Compound  Space group  System  Method  Remark  Result  observed
Rb₂TlCu₂F₇  I4/mmm  -  HSE06  -  computed E_g 2.76 eV  -
(101̄) LaMg₃Rh surface  P2₁/m  La-terminated, with 2 Mg beneath  r²SCAN  -  La surface-atom displacement along the outward normal, referenced to the slab center -0.11 angstrom  -
CaPd₄Ag₈  I4/mmm  -  r²SCAN  -  cell volume per atom 18.0 A^3/atom  -
RhSi/Si(110), with Se segregated at the interface  -  -  r2SCAN with HSE06 band edges  this method failed its lab check  n-SBH 0.56 eV; p-SBH 0.56 eV  -
BaCu₂SnS₄ (barium copper tin sulfide)  P3₁21  -  HSE06  -  computed smallest valence-to-conduction band separation at the same k-point 1.65 eV; computed band-gap energy (incl. SOC) 1.63 eV  band gap = 1.96 eV (powder)
Zr₁₂AgAl₃  P4/mmm  -  r²SCAN  -  electric field gradient V_zz at Ag 0.31 ×10²¹ V/m²; EFG asymmetry (Ag) 0.00  -
Cs2SnSe2S  C2/m  -  r2SCAN+rVV10  -  effective mass of electrons 0.52 m₀  -
Na3AmF6  P21/c  -  r²SCAN  -  spin splitting between the valence band edges 3.90 eV; E_CBM(opposite spin) − E_CBM 2.20 eV  -
Sr₂MnPtO₆  I4/m  -  r2SCAN+U  -  ρ × λ (worst axis) 80.1 ×10⁻¹⁶ Ω m²; degree of transport spin polarisation 61 %  -
PbGaIO₆  P312  -  r2SCAN shifted to the HSE06 gap  -  refractive index at 589 nm (E ⊥ c) 2.05; refractive index n_c at 589 nm 2.09  -
Rb₂Ag₄S₃  C2/m  vacancy on the Rb sublattice (VRb), Wyckoff position 4i (0.17, 0, 0.34), at the chemical potential limit that most favours the defect  r2SCAN with HSE06 band edges  -  defect formation energy at the valence band maximum (q = 0) 0.94 eV; defect formation energy at the valence band maximum (q = -1) 0.97 eV  -
Sn₃S₅  P2₁/m  -  r2SCAN+rVV10  -  ΔH_f -0.49 eV atom⁻¹  -
CsAuCl₄ (caesium tetrachloroaurate)  C2/c  -  r2SCAN+rVV10  -  ratio of bulk to shear moduli (K/G) 3.91; longitudinal wave velocity 2.07 km/s; shear-wave speed c_s 0.91 km/s; average sound velocity 1.02 km/s; Debye temp. 98 K; minimum lattice thermal conductivity 0.22 W/m·K  -
C₁₀H₈N₃O₆V  C2  -  r2SCAN+D3(BJ)  -  ΔH_f -0.62 eV atom⁻¹  -
TbPuPBr2  P3m1  -  r2SCAN+rVV10  -  real part of the dielectric constant at a wavelength of 633 nm 3.5; dielectric loss factor ε″ at 633 nm wavelength 2.3  -
UFeSi  Pnma  -  r²SCAN  -  cell volume per atom 16.6 A^3/atom  volume = 16.23 Å³/atom (diffraction)